Crystal & Space group & System & Method & Remark & Result & experiment \\
\hline
CaMg2AsP & P-3m1 & 2 + 2 superlattice & r2SCAN meta-GGA & - & volume per atom 22.4 Å3/atom & - \\
KAlPo2 & I4/mcm & - & r²SCAN+rVV10 & - & elastic constant C11 33.4 GPa; elastic constant C12 14.8 GPa; elastic constant C13 10.8 GPa; elastic constant C33 58.7 GPa; elastic constant C44 15.0 GPa; elastic constant C66 13.0 GPa & - \\
zirconium diarsenide (ZrAs2) & P4/nmm, No. 129 & - & r2SCAN meta-GGA & - & volume per atom 19.3 Å3/atom & ZrAs2 (Pnma): volume = 18.87 Å³/atom (diffraction) \\
YHfPd4Al2 & P-6m2, No. 187 & - & r2SCAN meta-GGA & - & interband contribution to ε2 at 0.5 eV 80; interband contribution to ε2 at 0.75 eV 34; interband contribution to ε2 at 1 eV 21; interband contribution to ε2 at 1.25 eV 15; interband contribution to ε2 at 1.5 eV 11; interband contribution to ε2 at 2 eV 8.3 & - \\
SmTbN2 & R-3m, No. 166 & - & r2SCAN meta-GGA & - & electron effective mass for density of states calculations 0.48 mₑ; effective density of states at the conduction band edge at 300 K 8.4e+18 cm^-3; hole effective mass 0.46 mₑ; density-of-states mass md* for holes 1.1 mₑ; effective density of states at the valence band edge at 300 K 2.9e+19 cm^-3; energy spacing of the two uppermost valence bands 0.00 eV & - \\
Ti3FeB7 & Cmcm, No. 63 & - & r2SCAN meta-GGA & - & volume per atom 8.6 Å3/atom & - \\
Er2MgGe2 & P4/mbm & holes & HSE06 hybrid DFT & - & thermoelectric power at 900 K and a carrier density of 1e+18 cm⁻³ 3 uV/K; thermoelectric power at 900 K and a carrier density of 1e+19 cm⁻³ 3 uV/K; thermoelectric power at 900 K and a carrier density of 1e+20 cm⁻³ 3 uV/K; thermoelectric power at 900 K and a carrier density of 1e+21 cm⁻³ 3 uV/K & - \\
AgCN4H4 & P-1, No. 2 & substitutional Hg on the Ag site, 1 in 4 & DFT (PBEsol) & doubtful: it includes the strain energy of another functional's geometry & ΔE_sub 0.71 eV & - \\